First-principles data

| compound | symmetry | case | method | cell volume per atom [Å3/atom] | observed |
|---|---|---|---|---|---|
| wurtzite SiGe | P63mc | - | GFN1-xTB (tight binding) | 23.2 | - |
| GaN2Y | P-4m2 | +0.75% (110) biaxial strain | PBEsol | 14.5 | - |
| As4Ba3CuTa | P2_12_12_1 | - | HSE06 | 29.3 | - |
| B3 zinc oxide | - | at 1.5 gigapascals | PBEsol | 11.7 | ZnO (P63mc) at ambient pressure: volume = 11.90 Å³/atom (293 K, diffraction) |